DFT results

| formula | space group | system | functional | result | measured |
|---|---|---|---|---|---|
| Ba₂SrIn₂As₃P | Cm | - | HSE06 | avg. NN distance (As) 2.634 Å; avg. NN distance (P) 2.657 Å | - |
| AuHfN | Pmmn | - | r²SCAN | average Bader charge of Au -0.60 e; average Bader charge of Hf 2.33 e; average Bader charge of N -1.73 e | - |
| La₂NiPd₃Ga₂ | P3m1 | - | r²SCAN | elastic shear modulus 31.5 GPa; Young's modulus E 84.7 GPa; Poisson ratio 0.34; mass density 8.22 g/cm³; bulk modulus (K) 87.9 GPa; universal elastic anisotropy index 0.35 | - |
| half-Heusler ScNiBi(110) surface | - | thickness t = 8.7 Å | r²SCAN | surface electron affinity χ 3.6 eV | - |
| VPbO2 | R-3m | - | BEEF-vdW | average volume per atom 15 Å³/atom | - |
| Cr3VS8 | P63/mmc | - | r²SCAN | bulk elastic modulus 31 GPa | - |
| LiCeIn₂Cl₆ | C2/m | - | r²SCAN+U shifted to the HSE06 gap | long-wavelength refractive index 1.83; clamped-ion dielectric permittivity ε(∞) 3.36; n at 589 nm 1.87; long-wavelength Δn 0.022; birefringence at 589 nm 0.023; Abbe number 32 | - |
| C₅HF₄N | Pnma | - | r²SCAN+rVV10 | highest lattice vibrational frequency 3242 cm⁻¹; phonon band centre 762 cm⁻¹; equivalent Debye temperature for the first phonon frequency moment 1461 K; max. phononic bandgap width 1579 cm⁻¹; zero-point vibrational energy (ZPVE) 141.6 meV atom⁻¹; specific heat capacity at constant volume c_V (T = 298 K) 0.927 J/(g K) | - |
| ZrSnS₄ | Pmn2₁ | two-dimensional structure, 1L | rev-vdW-DF2 | energy of cleavage 0.3 J/m^2 | - |
| CsAg₂F₅ | C2/c | - | r²SCAN | calculated bandgap energy 0.6 eV | - |
| anatase-type ZrO₂ | I4₁/amd | pressure: 8 GPa | r²SCAN | calculated smallest direct gap 4.763 eV | ZrO2 (monoclinic, P21/c) at ambient pressure: smallest direct gap = 5.3 eV (electron energy loss spectroscopy) |
| KBC | P6₃/mmc | - | SCAN | average volume per atom 11 Å³/atom | - |
| InSiS3 | C2/m | self-trapped hole | r²SCAN+rVV10 | polaron self-trapping energy 0.27 eV; trap level above the valence band edge 0.75 eV; strain energy of the distorted lattice 0.48 eV; hopping energy barrier E_hop 0.27 eV | - |
| CsKCdO2 | C2/m | - | r²SCAN | electron band mass 0.41 m0 | - |
| SrPdCuAl | R3m | - | r²SCAN | real part of the dielectric function at 633 nm -7.3; Im(ε) at 633 nm 4.8 | - |
| Sc₂C | P3̄m1 | (0001) plane strained biaxially by -2.25% | CHGNet 0.3.0 (machine-learned potential) | strain energy E_s 9.047 meV atom⁻¹; ⟨σ_∥⟩ (tension positive) -3.592 GPa | - |